Simulation summary

Calculations on AgGaTeS in Cc with r2SCAN + spin-orbit coupling (remark: The undoped crystal's own electrons and holes change the coefficient by 10 μV/K or more up to 10¹⁸ per cm³ at 900 K, and the second set's often at heavier doping and lower temperature too. Those values hang on the gap, and on giving electrons and holes the same relaxation time. r2SCAN usually makes a gap too narrow. HSE06 gives these bands a gap of 1.58 eV) yield a undoped Seebeck coefficient with scattering by density of states (600 K) of -883 μV/K and a undoped Seebeck coefficient with scattering by density of states (900 K) of -594 μV/K.
Calculations on BaAg2ZrS4 in I222 with r2SCAN and r2SCAN+rVV10 yield a refractive indices for light polarised (along a) of 2.589, a refractive indices for light polarised (along b) of 2.562 and a refractive indices for light polarised (along c) of 2.509.
With DFT-r2SCAN, we obtain for Na$_2$CaV$_4$O$_{12}$ in P4/nbm a highest phonon frequency of 1024 cm-1, a highest longitudinal phonon frequency at gamma of 1017 cm-1, a mean phonon frequency of 387 cm-1, a Debye temperature of the mean phonon frequency of 742 K, a widest phonon gap of 122 cm-1 and a zero point energy of 71.9 meV/atom.
With DFT-r2SCAN, we obtain for Mg$_2$TaN$_3$ in Cmc2$_1$ a shear modulus of 57 GPa and a Young's modulus of 150 GPa.
With DFT-r2SCAN, we obtain for CoPt$_4$Be in P4/mmm a site moments (Co) of 2.26 μB.
Calculations on ScSBr in Pmmn with r2SCAN+rVV10 yield an electron mass within layers of 1.4 m_e, an electron density of states mass of 4.7 m_e, an effective density of conduction states at 300 K of 2.6e+20 per cm³, a distance to the next conduction band of 0.00 eV, a hole mass of 0.71 m_e and a hole mass within layers of 0.50 m_e.
Calculations on CaGd$_2$O$_4$ in Pnma with r2SCAN shifted to the HSE06 gap yield an onset of direct absorption at 1 per μm of 5.26 eV, a computed onset above band gap of 0.26 eV, an onset of direct absorption at 10 per μm of 5.75 eV, a direct absorption at 589 nm of 0.00 per μm and an efficiency of an ideal solar cell 0.5 μm thick by direct absorption of 0.0 %.
With DFT-r2SCAN, we obtain for ZnIn$_2$SnP$_4$ in I$\bar{4}$2m a percent change of axes for 1 percent of volume (a) of 0.34 and a percent change of axes for 1 percent of volume (c) of 0.31.
Calculations on BN (boron nitride) in F$\bar{4}$3m (evaluated at temperature T = 300 K) with DFT-r2SCAN yield a frequency below which heat is carried (50%) of 355 cm-1 and a frequency below which heat is carried (90%) of 680 cm-1.
With r2SCAN+rVV10, we obtain for CoAl(110) on WC-ended W2C(110) (ζ-Fe2N structure) a work of separation of 3.83 J/m², a work of adhesion (at most twice the metal's surface energy) of 3.83 J/m², a contact angle of 64 degrees and a spacing of 1.52 Å.
Calculations on AgF$_2$ (silver difluoride) in I4/mcm with DFT-HSE06 yield a computed band gap of 1.00 eV. As measured, AgF2 (alpha-AgF2, Pbca) has a band gap of 2.2 eV (ceramic, spectroscopic ellipsometry).
Calculations on rocksalt cadmium(II) oxide with r2SCAN+rVV10 yield a longitudinal speed of sound of 5.26 km/s, a transverse speed of sound of 2.58 km/s and a Debye temperature of 368 K. As measured, it has a Debye temperature of 415 K (cubic).
With DFT-r2SCAN, we obtain for ScTi4Co5 in P4/mmm an absorption of a small sphere in water (400 to 700 nm) of 8.1 μm²/μm³ and an absorption of a small sphere in water (700 to 1350 nm) of 5.6 μm²/μm³.
Calculations on Sr$_2$MnReO$_6$ double perovskite with DFT-r2SCAN yield a site moments (Mn) of 3.87 μB and a site moments (Re) of -0.40 μB.
Calculations on amorphous Sb47Se33Te20 with r2SCAN with HSE06's shift (remark: a learned potential made the glass) yield a refractive index at 1550 nm of 4.492.
Calculations on TaNbWMo3 in Pm with WC yield a density of states within about 0.2 eV of the Fermi level of 0.506 states/eV per atom.
With DFT-r2SCAN, we obtain for LiMg$_6$ScO$_8$ in P4/mmm a volume of 9.4 Å³ per atom.
With r2SCAN+rVV10, we obtain for anti-Ruddlesden-Popper Ba$_4$Sb$_2$O a percent change of axes for 1 percent of volume (a) of 0.31 and a percent change of axes for 1 percent of volume (c) of 0.39.
Calculations on a (100) slab of AgZnVO$_4$ in I$\bar{4}$ (t$_{film}$ = 12.6 Å) with HISS yield a surface ionization energy of 8.56 eV.
Calculations on YPSe$_3$S in P$\bar{1}$ with r2SCAN and r2SCAN+rVV10 yield an electronic permittivity of 5.86, an ionic permittivity of 2.98, a refractive index of 2.42, a birefringence of 0.323, a reflectance below the gap of 0.173 and an electronic polarisability of 22.9 Å³ per formula unit.
With PBEsol+DMFT, we obtain for layered perovskite Sr$_2$MoO$_4$ in I4/mmm (-1% axial strain in the [001] direction) a largest lasting moment of a d shell in the paramagnet of 0.876 μB, a largest instantaneous moment of a d shell of 1.856 μB and a mass enhancement of the quasiparticles of 2.035.
Calculations on rutile stannic oxide in P4$_2$/mnm with DFT-r2SCAN yield a shear modulus of 99 GPa and a Young's modulus of 256 GPa. Measurements on SnO2 (P42/mnm) find a shear modulus of 101.7 GPa and a Young's modulus of 263 GPa (298 K).
With DFT-r2SCAN, we obtain for Pd$_5$AuAs$_2$ in Immm a resistivity times mean free path along worst axis of 19.2 ×10⁻¹⁶ Ω m².
Calculations on Ru$_{11}$Si$_5$ in Pm$\bar{3}$m (constrained to the Fe$_{11}$Si$_5$ lattice) with HISS (remark: doubtful) yield a computed smallest direct gap of 0.635 eV.
Calculations on CrSnAsO$_6$ in P$\bar{3}$1c (double counting: following, bands: r2scan, kelvin: 600, wavelength: 633) with r2SCAN+DMFT at 600 K with no U on the anions, paramagnetic, at long wavelengths yield a long-wave refractive index by DMFT of 2.323.
Calculations on NaPuCl$_6$ in P$\bar{3}$1m with r2SCAN+rVV10 yield a distance to the next valence band of its spin of 0.00 eV.
Calculations on Sc$_5$Rh$_4$Zn in P4/mmm with DFT-r2SCAN (remark: metallic, and in good metals electrons carry most of the heat) yield a bulk over shear modulus of 2.13, a longitudinal sound speed of 5.54 km/s, a transverse sound speed of 2.98 km/s, a mean sound speed of 3.32 km/s, a Debye temperature of 385 K and a minimum lattice thermal conductivity of 0.97 W/(m K).
Calculations on Sr2BiVO6 in Cmc21 with DFT-r2SCAN yield an elastic constant (C11) of 118 GPa, an elastic constant (C12) of 24.7 GPa, an elastic constant (C13) of 50.7 GPa, an elastic constant (C22) of 68.4 GPa, an elastic constant (C23) of 40.3 GPa and an elastic constant (C33) of 152 GPa.
Calculations on Ca$_2$MnAs$_2$ in Ibam (evaluated at temperature T = 600 K) with DFT-r2SCAN yield a cubic forces at classical thermal displacements percent of harmonic of 27, a four phonon percent of heat carrying phonons scattering of 13 and a tunnelling percent of conductivity of 14.
Calculations on CsKAs$_2$P in Fmmm with r2SCAN+rVV10 yield an electrons per atom (filled shells, Cs 5p) of 6.0, a band centre from the valence band top (filled shells, Cs 5p) of -9.71 eV, an electrons per atom (filled shells, K 3p) of 6.0, a band centre from the valence band top (filled shells, K 3p) of -14.71 eV, an electrons per atom (filled shells, As 4s) of 1.7 and a band centre from the valence band top (filled shells, As 4s) of -10.91 eV.
Calculations on Bi$_2$NiPtO$_6$ in R3 with r2SCAN+U (remark: without LO-TO splitting) yield a highest zone-center phonon of 631 cm⁻¹.
With r2SCAN shifted to the HSE06 gap, we obtain for AcGa(PO$_4$)$_2$ in P$\bar{3}$ an onset of direct absorption at 1 per μm of 7.78 eV, a computed onset above band gap of 0.60 eV, an onset of direct absorption at 10 per μm of 8.52 eV, a direct absorption at 589 nm of 0.00 per μm and an efficiency of an ideal solar cell 0.5 μm thick by direct absorption of 0.0 %.